DFT results

## In5GaSe3S3 in P1
r2SCAN+D3(BJ) results
lattice parameter a: 3.886 Å
b-axis length: 8.562 Å
unit cell dimension c: 10.33 Å

## SrMg3Br8 in R-3m
r2SCAN+rVV10 shifted to the HSE06 gap results
ordinary-ray index of refraction at a wavelength of 589 nm: 1.86
refractive index n in the crystallographic c direction at λ = 589 nm: 1.83

## Na2TaNbO4 in P-6m2, temperature: 300, mass of: Ta, mass: 92.9
Boltzmann equation in PET-MAD, on a structure that the potential relaxed and DFT didn't, with Ta's mass set to 92.9 results
direction-averaged lattice thermal conductivity κ_lat at 300 K from the phonon BTE with a machine learning potential and one element's atomic mass altered: 30.45 W/(m·K)
κ_L along the highest-κ_L direction with one element's mass modified (BTE, MLIP, 300 K): 40.73 W/(m·K)
lattice thermal conductivity along the least conductive direction at 300 K (BTE, machine-learned potential, atomic mass of one element changed): 9.90 W/(m·K)
κ_lat anisotropy (max/min) at 300 K from the phonon BTE using an ML potential, with mass substitution on one element: 4.11
directionally averaged lattice thermal conductivity of the isotopically pure crystal at 300 K from the Boltzmann transport equation using a machine-learned interatomic potential, with a modified mass for one element: 30.47 W/(m·K)
average phonon linewidth-to-frequency ratio at 300 K from the Boltzmann transport equation using a machine-learned potential with the mass of one element altered: 0.95 %

## Cu(SCN)2 in P-1, (001) surface, ending in S over C, from the bulk band edges
r2SCAN+rVV10 results
E_vac − E_VBM: 6.29 eV

## D022 TaAl3
r2SCAN results
average linear thermal expansion coefficient at 1000 K: 9.7 ppm/°C
average linear thermal expansion coefficient at 1300 K: 9.8 ppm/°C

## HfMo2O8 in P-31c
HSE06 results
calculated single-layer band gap: 5.16 eV

## Rb3Er(PO4)2 in P-3m1, (01-11) face, terminated by a half-occupied layer of Rb over O
r2SCAN results
E_surf: 0.55 J m⁻²

## NaSrSb in P63/mmc, +1% [1-100] uniaxial strain, lateral dimensions fixed
r2SCAN results
strain-induced change in total energy: 0.415 meV per atom
applied uniaxial stress (σ > 0 for tension): 0.469 GPa

## CrRu3 in Imm2
r2SCAN results
EFG V_zz (Cr): 0.88 ×10²¹ V/m²
Cr quadrupolar asymmetry parameter η_Q: 0.53
magnitude of C_Q(Cr): 3.19 MHz
position of the highest-frequency peak in the chromium NQR spectrum: 1.67 MHz

## C4H12BN in P-1
r2SCAN+rVV10 results
mean atomic volume: 7.2 Å³/atom
experimental value: volume = 7.75 Å³/atom (173 K, diffraction)

## NbV5 in C2/m
PBEsol results
mean atomic volume: 13.7 Å³/atom

## ZnSb2 in P21/c, temperature: 300
r2SCAN results
LTC in the direction of easiest heat flow at 300 K from the phonon Boltzmann equation at the r2SCAN level: 8.73 W/(m·K)
average LTC at 300 K excluding isotope scattering, from r2SCAN Boltzmann transport calculations: 6.89 W/(m·K)
four-phonon contribution to the total scattering rate of heat-carrying phonons at 300 K (BTE, r2SCAN): 11.3 %
phonon mean free path at 50% cumulative lattice thermal conductivity at 300 K (BTE, r2SCAN): 149.6 nm
κ_ph,a (300 K, r2SCAN BTE): 5.90 W/(m·K)
lattice thermal conductivity along the b axis at 300 K (BTE, r2SCAN): 5.97 W/(m·K)